Computed values

[r2SCAN] tetragonal O5ReTl3 [No. 107]: formation energy from the elements = -1.3 eV/atom
[PBE] LiNiVF6 [P42nm]: largest site-resolved magnetic moment = 1.58 μB, magnetisation μ_0M = 0.00 T
[PBEsol] 2H-silicon carbide [No. 186], +1.5% biaxial strain in the (0001) plane: minimum optical phonon frequency ω_min at the Γ point (imaginary modes negative) = 254.0 cm-1, average ε_∞ = 7.167, n_∞ (orientational average) = 2.677, birefringence (n_e − n_o) = 0.047; vs lab value: unstrained SiC (2H, P63mc): refractive index 2.6686 (at 500 nm); unstrained SiC (6-layer polytype, P63mc): size of the birefringence 0.043 (at 589 nm, Thibault's sodium-light value); unstrained SiC (P63mc): electronic permittivity 6.84 (along c, long-wavelength limit of Cauchy fit to measured indices)
[WC] monoclinic NbO4Ti [No. 14]: maximum atom-resolved spin moment = 0.216 μB
[r²SCAN+rVV10] rhombohedral B2N2Zn [No. 166]: formation energy from the elements = -1.1 eV/atom
[r2SCAN] AlAsO4 [P3121]: net magnetization = 0.0 μ_B/atom
[HSEsol] tetragonal CsCuNa2Se2 [No. 99]: computed energy band gap = 1.3 eV
[r²SCAN+rVV10] tetragonal As4K4Mn2Os [No. 121]: crystal density = 4.50 g/cm^3, cohesion energy = 3.28 eV/atom
[LDA] AgBiPCl, sheet, +2% biaxial strain in its plane: minimum optical phonon frequency ω_min at the Γ point (imaginary modes negative) = 39.97 cm-1
[VASP (PBE)] Si in Ge(001) at −1.5% strain under Te at Δμ = −0.05 eV: γ_surf = 0.356 J m-2, chemical potential for surface clearing = -0.518 eV, distance to the nearest phase boundary = 0.47 eV, ΔE (segregation) = -0.0859 eV
[r²SCAN+rVV10] orthorhombic Rb2S2 (rubidium disulfide) [No. 71]: crystal density = 2.68 g/cm^3, energy relative to competing phases = 15 meV/atom, cohesion energy = 3.04 eV/atom; vs lab value: Rb2S2 (phase not stated): density 2.79 g/cm³
[r2SCAN] cubic Ca4H12Rh3 [No. 229]: r2SCAN product λ⟨ω²⟩ of EPC constant and mean square phonon frequency = 2012 meV², logarithmic moment ω_log of the Eliashberg spectral function at the r2SCAN level = 63.8 meV
[r2SCAN] trigonal O6Pa2Ra [No. 164]: average volume per atom = 15 Å^3/atom
[r²SCAN+rVV10] BaZn2Sb2 [Pnma]: average volume per atom = 27 Å^3/atom
[r²SCAN+rVV10] orthorhombic O4SiSn [No. 63]: computed energy band gap = 2.6 eV
[PBE] 9R lithium: average volume per atom = 20 Å^3/atom; vs lab value: volume 21.06 Å³/atom (20 K, diffraction)